DFT results

Task: estimate the PET-OMat-S (machine-learned potential) result for BaVMnP₂ (barium vanadium manganese phosphide) [I4̄m2].
Answer: G_VRH 39.86 GPa, Young's modulus (Voigt–Reuss–Hill average) 96.50 GPa, elastic constant C11 96.06 GPa, elastic constant C12 25.71 GPa, elastic constant C13 38.60 GPa and elastic constant C33 104.5 GPa

Q: What does MACE-MPA-0 (machine-learned potential) give for BaZn₂Si (barium zinc silicide) [R3m]?
A: The G_VRH is 22.86 GPa, the Young's modulus (Voigt–Reuss–Hill average) is 57.86 GPa, the elastic constant C11 is 77.72 GPa, the elastic constant C12 is 30.40 GPa, the elastic constant C13 is 24.31 GPa and the elastic constant C33 is 60.43 GPa.

Task: estimate the PET-OMAD-S (machine-learned potential) result for HfV3Pb2C2 [P3m1].
Answer: G_VRH 67.71 GPa, Young's modulus (Voigt–Reuss–Hill average) 173.4 GPa, elastic constant C11 233.0 GPa, elastic constant C12 85.39 GPa, elastic constant C13 84.24 GPa and elastic constant C33 213.5 GPa

Q: What does DFT (PBEsol) give for SrCu₂O₄ (strontium copper oxide) [I4₁/a]?
A: The G_VRH is 45.31 GPa, the Young's modulus (Voigt–Reuss–Hill average) is 120.7 GPa, the elastic constant C11 is 158.5 GPa, the elastic constant C12 is 69.63 GPa and the elastic constant C13 is 92.46 GPa.

Task: estimate the MACE-MPA-0+D3(BJ) (machine-learned potential) result for Ge₃H₁₀Cl₂N₂O₄ [P1̄].
Answer: G_VRH 8.51 GPa, Young's modulus (Voigt–Reuss–Hill average) 22.49 GPa and ν_VRH 0.321

Q: What does MACE-MPA-0 (machine-learned potential) give for intermetallic Ru₅PtAl₆ [C2/m]?
A: The G_VRH is 126.7 GPa, the Young's modulus (Voigt–Reuss–Hill average) is 317.7 GPa, the Γ-point frequency of the computational cell's topmost phonon branch is 330.7 cm-1, the ν_VRH is 0.254, the polycrystalline longitudinal sound velocity is 6.624 km s⁻¹ and the S-wave velocity of the polycrystalline material is 3.807 km s⁻¹.

Q: What does PET-OMat-S (machine-learned potential) give for NaBiS₂ (sodium bismuth sulfide) [Pm]?
A: The G_VRH is 13.11 GPa, the Young's modulus (Voigt–Reuss–Hill average) is 33.19 GPa, the ν_VRH is 0.266, the polycrystalline longitudinal sound velocity is 2.906 km s⁻¹, the S-wave velocity of the polycrystalline material is 1.641 km s⁻¹ and the Debye temperature derived from elastic moduli is 185.2 K.

Q: What does PET-OMAD-S (machine-learned potential) give for CuZrP₂ (copper zirconium phosphide) [P4/nmm]?
A: The G_VRH is 69.85 GPa, the Young's modulus (Voigt–Reuss–Hill average) is 178.3 GPa, the elastic constant C11 is 230.3 GPa, the elastic constant C12 is 78.89 GPa, the elastic constant C13 is 92.96 GPa and the elastic constant C33 is 205.4 GPa.

Q: What does MACE-MPA-0 (machine-learned potential) give for ordered Hf₀.₅Zr₀.₅B₂ [Immm]?
A: The G_VRH is 222.0 GPa, the Young's modulus (Voigt–Reuss–Hill average) is 513.3 GPa, the ν_VRH is 0.156, the polycrystalline longitudinal sound velocity is 8.017 km s⁻¹, the S-wave velocity of the polycrystalline material is 5.118 km s⁻¹ and the Debye temperature derived from elastic moduli is 771.7 K.
Experiment gives Hf0.5Zr0.5B2 (alloy, P6/mmm) a Young's modulus of 528.2 GPa (98% dense, micro-indentation).

Q: What does rVV10 give for BeMgSn2Sb4 [I-42m]?
A: The G_VRH is 20.36 GPa, the Young's modulus (Voigt–Reuss–Hill average) is 52.42 GPa, the elastic constant C11 is 62.43 GPa, the elastic constant C12 is 31.27 GPa, the elastic constant C13 is 32.22 GPa and the elastic constant C33 is 54.52 GPa.

Task: estimate the PET-OMat-S (machine-learned potential) result for ScRh2Pt [P4/mmm].
Answer: G_VRH 92.89 GPa, Young's modulus (Voigt–Reuss–Hill average) 238.4 GPa, elastic constant C11 270.5 GPa, elastic constant C12 139.6 GPa, elastic constant C13 142.2 GPa and elastic constant C33 259.9 GPa

Q: What does DFT (r2SCAN) give for Ag₂Te (silver telluride) [P2₁2₁2₁]?
A: The G_VRH is 16.33 GPa, the Young's modulus (Voigt–Reuss–Hill average) is 44.64 GPa, the ν_VRH is 0.366, the polycrystalline longitudinal sound velocity is 3.081 km s⁻¹ and the S-wave velocity of the polycrystalline material is 1.414 km s⁻¹.

Task: estimate the SevenNet-0 (machine-learned potential) result for Mg₂ZrO₄ (magnesium zirconium oxide) [C2/m].
Answer: G_VRH 52.92 GPa, Young's modulus (Voigt–Reuss–Hill average) 139.1 GPa, ν_VRH 0.315, polycrystalline longitudinal sound velocity 7.360 km s⁻¹, S-wave velocity of the polycrystalline material 3.827 km s⁻¹ and Debye temperature derived from elastic moduli 537.0 K

Task: estimate the SevenNet-0 (machine-learned potential) result for Pb₂ZnNSb [P2₁/m].
Answer: G_VRH 4.96 GPa, Young's modulus (Voigt–Reuss–Hill average) 13.98 GPa, ν_VRH 0.409, polycrystalline longitudinal sound velocity 2.038 km s⁻¹, S-wave velocity of the polycrystalline material 0.799 km s⁻¹ and Debye temperature derived from elastic moduli 90.66 K

Task: estimate the PET-OMat-S (machine-learned potential) result for intermetallic Hf₂Zr₃In [P4/mmm].
Answer: G_VRH 34.21 GPa, Young's modulus (Voigt–Reuss–Hill average) 90.39 GPa, elastic constant C11 137.8 GPa, elastic constant C12 44.91 GPa, elastic constant C13 72.72 GPa and elastic constant C33 102.0 GPa

Task: estimate the PET-OMat-S (machine-learned potential) result for CaLaGaSn [Amm2].
Answer: G_VRH 23.39 GPa, Young's modulus (Voigt–Reuss–Hill average) 59.90 GPa, ν_VRH 0.281, polycrystalline longitudinal sound velocity 3.867 km s⁻¹, S-wave velocity of the polycrystalline material 2.136 km s⁻¹ and Debye temperature derived from elastic moduli 228.7 K